When Cs2SnP2Se6 (P21/c) is measured, the band gap is 2.06 eV (monoclinic). Within HSE06, Cs2SnP2Se6 (P21/c, monoclinic) is found to have a calculated smallest direct gap of 2.71 eV, a calculated band gap with SOC of 2.70 eV and a calculated SOC-corrected minimum direct gap of 2.70 eV. Sr2(CN2)Cl2 (C2/m, monoclinic) was studied in HSE06, where its calculated smallest direct gap equals 5.91 eV. C17H15IO2S (P-1, triclinic) was studied in HSE06, where its calculated smallest direct gap equals 3.60 eV, its calculated band gap with SOC equals 3.48 eV and its calculated SOC-corrected minimum direct gap equals 3.59 eV. Within HSE06, MgZnSc3SbS8 (R3m, rhombohedral) is found to have a calculated smallest direct gap of 1.98 eV, a theoretical density of 3.27 g/cm³ and an energy relative to the most stable decomposition products of 36 meV atom⁻¹. Within HSE06, MgC20N2F28 (P-1, triclinic) is found to have a calculated smallest direct gap of 5.09 eV and a calculated band gap with SOC of 5.06 eV. KMg2BiSe (P21/m, monoclinic) was studied in HSE06, where its calculated smallest direct gap equals 2.07 eV. AgTaO3 (R-3, rhombohedral) was studied in HSE06, where its calculated smallest direct gap equals 4.01 eV, its calculated band gap with SOC equals 3.91 eV and its calculated SOC-corrected minimum direct gap equals 3.96 eV. Within HSEsol, BaY2ReN5 (I4/mcm, tetragonal) is found to have a calculated smallest direct gap of 0.71 eV, a calculated band gap with SOC of 0.64 eV, a theoretical density of 7.27 g/cm³ and an energy relative to the most stable decomposition products of 119 meV atom⁻¹. Rb2ZrTe3 (P21/c, monoclinic) was studied in HSE06, where its calculated smallest direct gap equals 0.81 eV. When ZnO (P63mc) is measured, the band gap is 3.4 eV and the band gap is 3.37 eV (powder, 10 K, photoluminescence). ZnO (P42/mnm, tetragonal) was studied in HSE06, where its calculated smallest direct gap equals 2.53 eV and its calculated band gap with SOC equals 2.52 eV. In the lab, CoTiO3 (R-3) shows a band gap of 2.36 eV (powder, UV-vis absorption). Within GW (G0W0 from r²SCAN), ilmenite-type CoTiO3 is found to have a calculated smallest direct gap of 2.53 eV, a calculated band gap with SOC of 2.47 eV, a Z factor at the valence band edge of 0.63 and a QP weight at the CBM of 0.64. Within HSE06, CsBiVCl6 (P312, trigonal) is found to have a calculated smallest direct gap of 3.22 eV and a calculated band gap with SOC of 2.16 eV. C13H11ClN2O2 (P-1) was studied in HSE06, where its calculated smallest direct gap equals 4.24 eV and its calculated band gap with SOC equals 4.20 eV. Na3Y3TcO8 (R-3m, rhombohedral) was studied in r2SCAN, where its calculated smallest direct gap equals 2.33 eV. Sr3AcV2O8 (C2, monoclinic) was studied in HSE06, where its calculated smallest direct gap equals 1.88 eV and its calculated band gap with SOC equals 1.63 eV. Ag2Mg3(AsO4)3 (C2/c, monoclinic) was studied in HSE06, where its calculated smallest direct gap equals 2.14 eV.